Calculated properties

Compound; Space group; System; experiment; Functional; Remark; Result
monoclinic Nd2CoPtO6; P21/c; -; -; r2SCAN+U; Some of its fitted couplings may be false, so none of these values can be relied on; site-averaged Co spin moment (incl. induced contributions) 3 μ_B
trigonal InSiS3; P-31m; bands: hse06, direction: fastest, kelvin: 300, field: 100, length: 50, mass: 0.53, alpha: 0.16; -; ensemble Monte Carlo (on r2SCAN's valleys corrected by HSE06, with an input set by hand); with an input chosen by hand; electron drift mobility in the field direction from Monte Carlo simulation 61 cm²/(V s)
orthorhombic TiCoB3; Cmcm; -; -; PET-OMat-S (machine-learned potential); -; enthalpy of formation -0.74 eV/atom
rhombohedral trifluoride-structured AlF3 (01−12) covered by Cd (0001); -; -; -; r2SCAN+rVV10; this method failed a lab check: a work of adhesion's change between two substrates; "interface separation energy 0.27 J/m^2; work of adhesion (capped at twice the metal surface energy) 0.27 J/m^2; contact angle (CA) 114 degrees"
pyrite-type SiO2; Pa-3; -; SiO2 (rutile-type (stishovite), P42/mnm): bulk modulus 302 GPa (ultrasonic interferometry); r2SCAN; -; bulk modulus K 351 GPa
SmCo3Ga2; P6/mmm; -; -; r2SCAN; -; "rms vibrational amplitude of samarium along a single axis at T = 0 K 0.036 Å; rms vibrational amplitude of cobalt along a single axis at T = 0 K 0.043 Å; rms vibrational amplitude of gallium along a single axis at T = 0 K 0.042 Å"
monoclinic Co2AgPd; P21/m; on the lattice of Co2NiPd; -; PBEsol; -; net magnetization 0.89 Bohr magnetons per atom
rhombohedral Li4Fe3GaO8; R-3m; -; -; r2SCAN+U; -; effective mass of holes in the a–b plane 2.3 m_0
rhombohedral TiMn2; R-3m; double counting: fixed, bands: r2scan, kelvin: 600; -; r2SCAN+DMFT at 600 K with a fixed double counting; -; relative DMFT spectral weight of the magnetic ions at the poorer gap edge (taken as 0 for no gap or a gap set by a wide band) 0.00 %
CsCl-type InLa; Pm-3m; -; -; PBEsol; -; volume 29.6 Å^3/atom
4H-Ge; P63/mmc; germanium vacancy, site 4e at 0 0 0.09, in the growth that favours it most; -; r2SCAN with HSE06 band edges; In silicon so small a cell misses the pairing of the vacancy's bonds, so +1 comes out stable, which it isn't, and in r2SCAN the levels were 0.4 eV off; "charge-state 0 formation energy (EF at the VB maximum) 2.88 eV; charge-state -1 formation energy (EF at the VB maximum) 2.90 eV; charge-state -2 formation energy (EF at the VB maximum) 2.99 eV; charge-state -3 formation energy (EF at the VB maximum) 3.87 eV"
orthorhombic PdInSn2; Cmce; (100)-oriented surface; -; r2SCAN+rVV10; -; γ_surf 0.76 J/m^2